DFT (PBEsol) run on ordered Si0.5Ge0.5O2 (space group Cmmm), (010) surface, 15.5 Å thick finished: E_vac − E_VBM = 7.73 eV
r2SCAN meta-GGA run on Pd3Tl2Se2 (space group R-3m) finished: ρ(300 K) = 79.2 micro-ohm cm
r2SCAN, from the Fermi surface run on Nb5Pt3 (space group C2) finished: mean intraband plasma frequency = 1.58 eV
an optimally tuned hybrid with spin-orbit coupling run on Na3LiGe2O6 (space group C2/m) finished: theoretical energy band gap = 6.68 eV
r2SCAN meta-GGA run on PdCu2Al6 (space group P-62m) finished: density ρ = 4.99 g/cc, energy relative to competing phases = 106 meV atom⁻¹, cohesion energy = 3.97 eV atom⁻¹, DOS(E_F) = 0.40 per eV per atom
anisotropic Eliashberg theory in PBEsol run on Y2RhAg (space group P4/mmm) finished: T_c obtained by solving the anisotropic Eliashberg equations = 0.0 K
r2SCAN+rVV10 run on TlF (space group Cmcm) finished: mean atomic volume = 21.8 Å^3/atom; vs lab value: TlF (Pma2): volume 20.52 Å³/atom (diffraction)
DFT (PBEsol) run on ThPd2H2 (space group P6/mmm), constrained to the ThNi2H2 lattice finished: lowest Γ-point phonon frequency excluding acoustic modes (imaginary reported as negative) = -44.41 cm^-1
LDA (VWN) run on rock-salt TaC finished: density of states within about 0.2 eV of the Fermi energy = 0.311 states/eV per atom, average v_F = 9.693 10⁵ m/s
vdW-DF-cx run on Tl2Sn2Te3 (space group R-3m) finished: mean atomic volume = 32.5 Å^3/atom
r2SCAN meta-GGA run on TlPb(NO2)3 (space group P1) finished: density ρ = 4.52 g/cc, cohesion energy = 3.73 eV atom⁻¹
a calculation of effective masses (r2SCAN on HSE06's structure, without spin-orbit coupling) run on GaSbO4 (space group P2/c) finished: minimum eigenvalue of the hole effective-mass tensor = 1.76 m_0, hole effective mass in the heaviest direction = 12.14 m_0, splitting between the top two valence bands at the VBM = 0.40 eV, minimum interband spacing to the next-higher band over near-edge electron states = 3.73 eV, minimum energy spacing between the highest and second-highest valence bands near the band edge = 0.10 eV
AM05 run on ordered Ba0.375Sr0.625 (space group I4/mmm) (remark: doubtful: it relaxed to a cell whose proportions differ from the given one's by over 8%) finished: mean atomic volume = 49.7 Å^3/atom
r2SCAN+rVV10 run on Ba2BiF (space group Cmcm) finished: density ρ = 6.02 g/cc, energy relative to competing phases = 6 meV atom⁻¹, cohesion energy = 4.31 eV atom⁻¹
r2SCAN meta-GGA run on AgAl5S8 (space group C2/m) finished: density ρ = 3.33 g/cc, energy relative to competing phases = 156 meV atom⁻¹, cohesion energy = 4.16 eV atom⁻¹; vs lab value: Ag0.5Al2.5S4 (alloy, spinel, Fd-3m): density 3.26 g/cm³ (X-ray density)
r2SCAN+U+rVV10 run on K3Cu2V3F22 (space group P-1) finished: formation energy per atom = -2.71 eV atom⁻¹
DFT (PBE) run on Na3POS3 (space group Cmc21) finished: formation energy per atom = -1.24 eV atom⁻¹
r2SCAN meta-GGA run on SrBiO3 (space group P21/c) finished: formation energy per atom = -2.00 eV atom⁻¹
r2SCAN meta-GGA run on TiSb2 (space group I4/mcm) finished: formation energy per atom = -0.42 eV atom⁻¹
HSE06 hybrid DFT run on CsGaSiO4 (space group Pna21) finished: theoretical energy band gap = 5.90 eV
r2SCAN meta-GGA run on In2Cr6Se5S7 (space group Imm2) finished: total magnetic moment per atom = 0.90 Bohr magnetons per atom
DFT (PBEsol) run on Na2SnCl6 (space group R3) finished: mean atomic volume = 27.0 Å^3/atom
r2SCAN meta-GGA run on MgCd2ZnO4 (space group Pm), neutral zinc-on-cadmium antisite defect (site 1 of 2), periodic cell with 32 atoms finished: average outward relaxation of the first-neighbor shell around the defect = -0.186 Å, largest host-atom relaxation distance = 0.228 Å
DFT (PBE) run on CaBe2B2N4 (space group P4/m) finished: total magnetic moment per atom = 0.00 Bohr magnetons per atom
r2SCAN meta-GGA run on CoOsAs4 (space group C2/m) finished: density ρ = 9.37 g/cc, energy relative to competing phases = 18 meV atom⁻¹, cohesion energy = 4.32 eV atom⁻¹, DOS(E_F) = 0.057 per eV per atom
DFT (PBE) run on V2CoB2 (space group Cmmm) finished: total magnetic moment per atom = 0.37 Bohr magnetons per atom
r2SCAN meta-GGA run on LiLu2Al (space group P4/mmm) finished: formation energy per atom = -0.16 eV atom⁻¹
DFT (PBE) run on CeOsZn11 (space group C2/m) finished: density ρ = 8.32 g/cc, energy relative to competing phases = 54 meV atom⁻¹, cohesion energy = 2.05 eV atom⁻¹, DOS(E_F) = 0.79 per eV per atom
r2SCAN meta-GGA run on Li2IrN (space group P-3m1) finished: mean atomic volume = 13.0 Å^3/atom
r2SCAN meta-GGA run on Na4Ti3OsO12 (space group Pc), no spin finished: density ρ = 4.68 g/cc, cohesion energy = 5.37 eV atom⁻¹
a learned potential, harmonic, on a structure that the potential relaxed and DFT didn't run on NaAlF4 (space group Pbcm) finished: minimum optical mode frequency at Γ from a machine-learning force field (MLFF, imaginary modes negative) = -24 cm^-1, highest Γ-point phonon frequency without LO-TO splitting (machine-learning potential) = 756 cm^-1, lowest vibrational wavenumber among modes that double the unit cell (machine-learned force field, negative when imaginary) = -34 cm^-1, most negative phonon frequency (MLIP, 0 if no imaginary modes) = -34 cm^-1, upper limit of the phonon spectrum predicted by an ML potential = 851 cm^-1
r2SCAN+rVV10 run on Na3Cd2Bi3 (space group Cmcm) finished: density ρ = 6.39 g/cc, energy relative to competing phases = 58 meV atom⁻¹, cohesion energy = 2.00 eV atom⁻¹, DOS(E_F) = 0.074 per eV per atom